C18H11ClN2S [P-1] by r2SCAN+rVV10 shifted to the HSE06 gap -> refractive index at long wavelengths 1.88, electronic permittivity 3.55, refractive index at 589 nm 1.95, birefringence at long wavelengths 0.379, birefringence at 589 nm 0.445, Abbe number 16
Cr2MnNa2Se6 [C2/m] by hybrid DFT (HSE06) -> calculated least direct gap 0.59 eV
Ga2Se3 [C2/m] by r2SCANh -> volume 22.8 Å³/atom; vs observed: Ga2Se3 (Cc): volume 24.56 Å³/atom (diffraction)
Ru3VSi2 [P4/nmm], (101) facet by DFT (r2SCAN) -> work function 4.68 eV
LaFe4Sb12 [Im-3] by DFT (r2SCAN) -> net magnetic moment 0.00 μB/atom
Al2MgSiN4 [I-42m], B-for-Si substitution by r2SCAN with HSE06 band edges (remark: further charges may be stable) -> emission width at 300 K (electron capture at charge 0) 0.67 eV
C10H12BrNO4 [P-1] by r2SCAN+rVV10 -> electrons per atom (filled shells, N 2p) 2.0, band centre from the valence band top (filled shells, N 2p) -7.24 eV, electrons per atom (filled shells, Br 4p) 5.1, band centre from the valence band top (filled shells, Br 4p) -1.24 eV
NbTa3Ti [C2/m] by DFT (r2SCAN) -> net magnetic moment 0.08 μB/atom